Computed values

| formula | symmetry | method | highest Γ-point phonon frequency without LO–TO splitting (HSE06) [cm^-1] | strongest IR line intensity normalized to the sum of all IR intensities, calculated with HSE06 [%] | integrated molar absorption coefficient of the strongest IR line at the HSE06 level [km/mol per formula unit] | HSE06 total integrated infrared absorption intensity per unit volume [km/mol per Å³] | strongest IR-active phonon frequency from the HSE06 hybrid functional [cm^-1] | experimental value |
|---|---|---|---|---|---|---|---|---|
| As4S3 | Pnma | HSE06+D3 | 393 | 29 | 155 | 3.15 | 379 | highest zone-centre phonon = 368 cm⁻¹ (Raman) |
| InSbS | Pbam | HSE06+D3 | 311 | 39 | 354 | 11.36 | 250 | - |